hybrid DFT (HSE06) gives trigonal GaCoCu<sub>2</sub>O<sub>4</sub> (space group P-3m1) a computed E<sub>gap</sub> of 2.55 eV.
DFT-LDA predicts that trigonal SnHgSeTe (space group P3m1) (lattice parameters set to HgZnSeTe values) has a computed E<sub>gap</sub> of 0.00 eV.
As measured, SrNa2GeS4 (R3c) has a band gap of 3.8 eV (powder, optical absorption edge). revPBE predicts that rhombohedral SrNa<sub>2</sub>GeS<sub>4</sub> (space group R3c) has a computed E<sub>gap</sub> of 2.60 eV.
hybrid DFT (HSE06) gives hexagonal MoW<sub>3</sub>Te<sub>6</sub>Se<sub>2</sub> (space group P-6m2) a computed E<sub>gap</sub> of 0.63 eV.